DFT results

Ti$_4$AlN$_2$ (Cmcm, No. 63)
functional: r²SCAN
K$_0$: 185 GPa

Zr4CN3 (Pm-3m)
functional: r²SCAN
K$_0$: 256 GPa

Rb$_2$PbCl$_6$ (Fm-3m, No. 225)
functional: r²SCAN
K$_0$: 14 GPa

GeSe (P2$_1$3, No. 198)
functional: r²SCAN
K$_0$: 20 GPa
measured: GeSe (Pnma): bulk modulus 37.9 GPa

terbium iron garnet (Tb$_3$Fe$_5$O$_{12}$)
functional: B3LYP
K$_0$: 157 GPa

ZrTiCSe (R3m, No. 160)
functional: PBEsol
K$_0$: 171 GPa

FePtPd$_6$Ni$_8$ (Cmmm, No. 65)
functional: PBEsol
K$_0$: 217 GPa

Nb$_6$VAl (Pm-3, No. 200)
functional: r²SCAN
K$_0$: 168 GPa

Ni (Fm-3m)
functional: r2SCAN+rVV10
K$_0$: 224 GPa
measured: bulk modulus 177.3 GPa (293 K, unmagnetised, soft)

CuHg$_2$CdGaTe$_5$ (C222$_1$, No. 20)
functional: r2SCAN+rVV10
K$_0$: 48 GPa

La$_2$PdSn (Amm2, No. 38)
functional: r²SCAN
K$_0$: 60 GPa

Y$_3$Ge$_2$Si$_2$ (C2/m, No. 12)
functional: r²SCAN
K$_0$: 86 GPa